Experimentally, PtTe (R-3m) has a = 3.963, c = 19.983 Å (ZrCl type, monoclinic structure described in idealised rhombohedral symmetry, hexagonal axes). Within r2SCANh, rhombohedral PtTe in R-3m is found to have a length of lattice vector a of 3.970 angstrom and a unit cell dimension c of 20.469 angstrom.

In the lab, LiBO2 (P21/c) shows a = 5.853, b = 4.346 Å (monoclinic, infinite BO2 chains, single crystal, P2_1/c setting, single-crystal XRD, on the paper's own axes). monoclinic LiBO<sub>2</sub> in P2<sub>1</sub>/c was studied in RPBE, where its length of lattice vector a equals 5.713 angstrom, its unit cell dimension b equals 4.429 angstrom, its unit cell dimension c equals 6.972 angstrom and its β equals 108.60 deg.

In the lab, SbSI (Pnma) shows a = 8.533, b = 4.104, c = 10.142 Å (powder, 300 K, synchrotron XRD, on the paper's own axes). Within PBE, paraelectric SbSI in Pnma is found to have a length of lattice vector a of 9.100 angstrom, a unit cell dimension b of 4.120 angstrom and a unit cell dimension c of 10.993 angstrom.

rhombohedral MgInAlO<sub>4</sub> in R3m (+1% axial strain in the [0001] direction) was studied in r²SCAN, where its length of lattice vector a equals 3.271 angstrom, its unit cell dimension c equals 25.36 angstrom, its mass per unit volume equals 4.879 g/cm^3, its mean distance to the closest neighbouring atom equals 1.945 angstrom, its shortest bond length from Al to its first coordination sphere equals 1.864 angstrom and its maximum distance from Al to its first-shell neighbors equals 1.889 angstrom.

monoclinic Bi<sub>3</sub>Sb<sub>2</sub>Te<sub>2</sub> in C2/m was studied in r²SCAN, where its length of lattice vector a equals 15.76 angstrom, its unit cell dimension b equals 4.477 angstrom, its unit cell dimension c equals 7.539 angstrom, its mass per unit volume equals 7.485 g/cm^3, its mean distance to the closest neighbouring atom equals 3.004 angstrom and its conventional unit cell angle β equals 110.2 deg.

In the lab, NaIO3 (Pnma) shows a = 6.395 Å (293 K, on the paper's own axes) and a density of 4.4 g/cm³ (orthorhombic). orthorhombic NaIO<sub>3</sub> in Pnma was studied in HSE06, where its length of lattice vector a equals 6.448 angstrom, its unit cell dimension b equals 8.190 angstrom, its unit cell dimension c equals 5.773 angstrom, its mass per unit volume equals 4.311 g/cm^3, its mean distance to the closest neighbouring atom equals 1.920 angstrom and its shortest interatomic contact equals 1.795 angstrom.

Measurements on BaGdAuSe3 (Cmcm) find a = 4.212, b = 14.036, c = 10.657 Å (diffraction, on the paper's own axes). Within PBEsol, orthorhombic BaGdAuSe<sub>3</sub> in Cmcm is found to have a length of lattice vector a of 4.201 angstrom, a unit cell dimension b of 13.99 angstrom and a unit cell dimension c of 10.61 angstrom.

tetragonal Be<sub>4</sub>CdTe<sub>5</sub> in I-4m2 (-1.6% axial strain in the [001] direction) was studied in HSE06, where its length of lattice vector a equals 4.096 angstrom, its unit cell dimension c equals 29.16 angstrom, its mass per unit volume equals 5.340 g/cm^3, its mean distance to the closest neighbouring atom equals 2.484 angstrom, its shortest bond length from Be to its first coordination sphere equals 2.443 angstrom and its maximum distance from Be to its first-shell neighbors equals 2.462 angstrom.

rhombohedral VZn<sub>3</sub>Ga<sub>3</sub> in R-3m was studied in r²SCAN, where its length of lattice vector a equals 5.284 angstrom and its unit cell dimension c equals 13.50 angstrom.

Within PBEsol, hexagonal Fe<sub>4</sub>PtNi in P6/mmm (biaxial ε<sub>∥</sub> = -2%, (0001) plane) is found to have a length of lattice vector a of 3.930 angstrom, a unit cell dimension c of 4.968 angstrom, a mass per unit volume of 11.93 g/cm^3, a mean distance to the closest neighbouring atom of 2.341 angstrom, a shortest bond length from Pt to its first coordination sphere of 2.484 angstrom and a maximum distance from Pt to its first-shell neighbors of 2.613 angstrom.

Within HSE06, monoclinic YScGe<sub>2</sub>O<sub>7</sub> in C2 is found to have a length of lattice vector a of 6.798 angstrom, a unit cell dimension b of 8.866 angstrom and a unit cell dimension c of 4.892 angstrom.

When BaZnBO3F (P-6) is measured, a = 5.066 Å. Within r²SCAN, hexagonal BaZnBO<sub>3</sub>F in P-6 is found to have a length of lattice vector a of 5.062 angstrom, a unit cell dimension c of 4.294 angstrom, a mass per unit volume of 4.890 g/cm^3, a mean distance to the closest neighbouring atom of 1.770 angstrom, a shortest bond length from B to its first coordination sphere of 1.377 angstrom and a maximum distance from B to its first-shell neighbors of 1.377 angstrom.